Computed values

## Ca2BaO3 in P-3m1, #164
DFT-r2SCAN results
bulk over shear modulus: 1.67
longitudinal sound speed: 6.19 km/s
transverse sound speed: 3.57 km/s
mean sound speed: 3.96 km/s
Debye temperature: 468 K
minimum lattice thermal conductivity: 1.2 W/(m K)

## Cu2Zr2Mg in P4/mbm, #127
DFT-r2SCAN results
remark: metallic, and in good metals electrons carry most of the heat
bulk over shear modulus: 3.11
longitudinal sound speed: 4.96 km/s
transverse sound speed: 2.36 km/s
mean sound speed: 2.65 km/s
Debye temperature: 301 K
minimum lattice thermal conductivity: 0.78 W/(m K)

## Ba6TeS5 in C2/m, #12
r²SCAN+rVV10 results
bulk over shear modulus: 1.75
longitudinal sound speed: 4.12 km/s
transverse sound speed: 2.34 km/s
mean sound speed: 2.60 km/s
Debye temperature: 239 K
minimum lattice thermal conductivity: 0.46 W/(m K)

## TiSc3O6 in P-1, #2
r²SCAN+U results
bulk over shear modulus: 2.71
longitudinal sound speed: 8.35 km/s
transverse sound speed: 4.16 km/s
mean sound speed: 4.66 km/s
Debye temperature: 612 K
minimum lattice thermal conductivity: 1.8 W/(m K)

## La8RhIrPt2 in P2/m
DFT-r2SCAN results
remark: metallic, and in good metals electrons carry most of the heat
bulk over shear modulus: 2.75
longitudinal sound speed: 2.29 km/s
transverse sound speed: 1.14 km/s
mean sound speed: 1.27 km/s
Debye temperature: 118 K
minimum lattice thermal conductivity: 0.25 W/(m K)

## Ni2SbSe2 in P6_3/mmc, #194
r²SCAN+rVV10 results
remark: metallic, and in good metals electrons carry most of the heat
bulk over shear modulus: 2.40
longitudinal sound speed: 3.70 km/s
transverse sound speed: 1.91 km/s
mean sound speed: 2.14 km/s
Debye temperature: 243 K
minimum lattice thermal conductivity: 0.61 W/(m K)

## NiY6As2 in P-62m, #189
DFT-r2SCAN results
remark: metallic, and in good metals electrons carry most of the heat
bulk over shear modulus: 1.75
longitudinal sound speed: 4.66 km/s
transverse sound speed: 2.66 km/s
mean sound speed: 2.95 km/s
Debye temperature: 302 K
minimum lattice thermal conductivity: 0.65 W/(m K)

## Sc4SbAs3 in Cmmm
DFT-r2SCAN results
remark: metallic, and in good metals electrons carry most of the heat
bulk over shear modulus: 1.58
longitudinal sound speed: 5.60 km/s
transverse sound speed: 3.28 km/s
mean sound speed: 3.64 km/s
Debye temperature: 389 K
minimum lattice thermal conductivity: 0.87 W/(m K)

## PbCs2F6 in P-3m1, #164
DFT-r2SCAN results
bulk over shear modulus: 2.04
longitudinal sound speed: 2.71 km/s
transverse sound speed: 1.48 km/s
mean sound speed: 1.65 km/s
Debye temperature: 181 K
minimum lattice thermal conductivity: 0.43 W/(m K)

## PbF4 in I4/mmm, #139
r²SCAN+rVV10 results
bulk over shear modulus: 1.61
longitudinal sound speed: 3.70 km/s
transverse sound speed: 2.16 km/s
mean sound speed: 2.39 km/s
Debye temperature: 295 K
minimum lattice thermal conductivity: 0.76 W/(m K)

## Ga8CoLu2 in P4/mmm, #123
DFT-r2SCAN results
remark: metallic, and in good metals electrons carry most of the heat
bulk over shear modulus: 1.64
longitudinal sound speed: 4.36 km/s
transverse sound speed: 2.53 km/s
mean sound speed: 2.80 km/s
Debye temperature: 325 K
minimum lattice thermal conductivity: 0.79 W/(m K)
measured: Debye temperature = 301 K (tetragonal, single crystal, calorimetric, heat capacity)

## Mg4Sr3Si4 in Immm, #71
DFT-r2SCAN results
remark: metallic, and in good metals electrons carry most of the heat
bulk over shear modulus: 1.19
longitudinal sound speed: 6.01 km/s
transverse sound speed: 3.78 km/s
mean sound speed: 4.17 km/s
Debye temperature: 431 K
minimum lattice thermal conductivity: 0.91 W/(m K)